Calculated properties

r2SCAN gives tetragonal Sn<sub>2</sub>Cu<sub>5</sub>Ti (P4/mmm, #123) a bulk modulus of 129 GPa.
r2SCAN+rVV10 predicts that monoclinic SnIn<sub>4</sub>Se<sub>7</sub> (Pc, #7) has a bulk modulus of 24 GPa.
r2SCAN gives AgAlS2 (P3m1) a bulk modulus of 84 GPa.
r2SCAN gives orthorhombic IrCo<sub>2</sub>Zr<sub>3</sub> (Cmmm, #65) a bulk modulus of 157 GPa.
r2SCAN predicts that LiYbAs (Pnma) has a bulk modulus of 47 GPa.
r2SCAN predicts that Cs2Ba4NiZn4Si29 (I-4) has a bulk modulus of 73 GPa.
r2SCAN predicts that antiperovskite tetramanganese nitride has a bulk modulus of 137 GPa.
r2SCAN gives monoclinic ZnSr<sub>2</sub>Si<sub>2</sub> (C2/m, #12) a bulk modulus of 48 GPa.
r2SCAN+rVV10 gives MgB3O3(OH)5·5H2O (P-1) a bulk modulus of 45 GPa.
EAM (force field) predicts that orthorhombic Pd<sub>7</sub>Fe<sub>2</sub> (Fmmm, #69) has a bulk modulus of 194 GPa.
In experiments on FeSi (P213), the bulk modulus is 184.7 GPa (B20, powder, 300 K, X-ray diffraction in diamond anvil cell). r2SCAN gives epsilon-FeSi (P213) a bulk modulus of 197 GPa.
PBEsol predicts that orthorhombic AlMo<sub>2</sub>Ti (Ama2, #40) has a bulk modulus of 194 GPa.
As measured, SiC (F-43m) has a bulk modulus of 224 GPa (β (cubic)). r2SCAN, Reuss's bound at 300 K predicts that 3C-SiC (F-43m) has a bulk modulus of 221 GPa.
r2SCAN predicts that ScMn2Pt9 (P4/mmm) has a bulk modulus of 224 GPa.
r2SCAN predicts that BaMgZn2Al (I-4m2) has a bulk modulus of 44 GPa.
r2SCAN+rVV10 predicts that tetragonal ordered NaIn<sub>0.5</sub>Al<sub>0.5</sub>S<sub>2</sub> (I-4, #82) has a bulk modulus of 34 GPa.